Values from experiment

| formula | unit cell volume, experimental |
|---|---|
| CoH8C4O7 (P-1, 40 atoms per cell, 167 K, diffraction) | 379.8 Å³, or 9.49 Å³ per atom |
| Sr2YGaCu2O7 (Ima2, 52 atoms per cell, diffraction) | 674.7 Å³, or 12.97 Å³ per atom |
| SmTiGe (P4/nmm, Z = 2, powder X-ray diffraction) | 128.7 Å³, or 21.45 Å³ per atom |
| C16H18Cl2N2OZn (P-1, 80 atoms per cell, 293 K, diffraction) | 894.6 Å³, or 11.18 Å³ per atom |
| UCo4B4 (P42/nmc, Z = 2, diffraction) | 182.8 Å³, or 10.16 Å³ per atom |
| Co (α, hcp, P63/mmc, 2 atoms per cell) | 22.37 Å³, or 11.18 Å³ per atom |
| RbLaSe2 (R-3m, hexagonal axes, Z = 3, 153 K, X-ray diffraction) | 403.2 Å³, or 33.60 Å³ per atom |
| N2 (α, cubic, Pa-3, 8 atoms per cell) | 182.3 Å³, or 22.79 Å³ per atom |
| TlH2C3S (P-1, 28 atoms per cell, 298 K, diffraction) | 404.9 Å³, or 14.46 Å³ per atom |
| Ta11Ni2Se8 (Pnnm, 42 atoms per cell, 293 K, diffraction) | 790 Å³, or 18.81 Å³ per atom |
| AgNO2 (Imm2, Z = 2, diffraction) | 112.8 Å³, or 14.10 Å³ per atom |
| GdAsO4 (I41/amd, Z = 4, diffraction) | 323.2 Å³, or 13.47 Å³ per atom |
| NiCO3 (R-3c, hexagonal axes, Z = 6, diffraction) | 269.5 Å³, or 8.98 Å³ per atom |
| FeAsO4 (P21/c, 24 atoms per cell, diffraction) | 296.6 Å³, or 12.36 Å³ per atom |
| C10H8Cl4CuN2 (P-1, 25 atoms per cell, 150 K, diffraction) | 329 Å³, or 13.16 Å³ per atom |
| TaN (CoSn type, P6/mmm, Z = 3, stabilized with oxygen) | 67.63 Å³, or 11.27 Å³ per atom |
| Ta2Tl4S11 (P-1, Z = 2, diffraction) | 875.1 Å³, or 25.74 Å³ per atom |
| Ho2Au (Pnma, 12 atoms per cell, diffraction) | 304.1 Å³, or 25.34 Å³ per atom |
| Ba2FeReO6 (Fm-3m, Z = 4, powder XRD) | 522 Å³, or 13.05 Å³ per atom |
| C3H2P2NF4 (P-1, 48 atoms per cell, 100 K, diffraction) | 679.1 Å³, or 14.15 Å³ per atom |
| Nb2Ni4O9 (Pbcn, 60 atoms per cell, diffraction) | 634 Å³, or 10.57 Å³ per atom |
| Tc2Al3 (trigonal, P-3m1, 5 atoms per cell) | 76.88 Å³, or 15.38 Å³ per atom |
| KCl (rock-salt, Fm-3m, 8 atoms per cell, extrapolated to 0 K) | 241.8 Å³, or 30.23 Å³ per atom |
| Eu(FeAs)2 (I4/mmm, Z = 2, single crystal, 295 K, single-crystal X-ray diffraction) | 186.4 Å³, or 18.64 Å³ per atom |
| ZnTe (zincblende, F-43m, Z = 4, 298 K) | 227.4 Å³, or 28.42 Å³ per atom |
| PrB2ClO4 (P-1, Z = 2, diffraction) | 209.9 Å³, or 13.12 Å³ per atom |
| Li6MoN4 (fluorite-derived, P42/nmc, Z = 2) | 219.3 Å³, or 9.97 Å³ per atom |
| GaN (F-43m, 8 atoms per cell) | 90.52 Å³, or 11.31 Å³ per atom |
| Nb2Ni4O9 (Pbcn, Z = 4, diffraction) | 634 Å³, or 10.57 Å³ per atom |
| KCl (Fm-3m, 8 atoms per cell, calibration standard) | 249.1 Å³, or 31.14 Å³ per atom |
| YCr2Al20 (CeCr2Al20 type, Fd-3m, Z = 8) | 2967 Å³, or 16.13 Å³ per atom |
| Ag3AuTe2 (petzite (cubic), I4132, Z = 8, 298 K, natural specimen, X-ray diffraction) | 1118 Å³, or 23.30 Å³ per atom |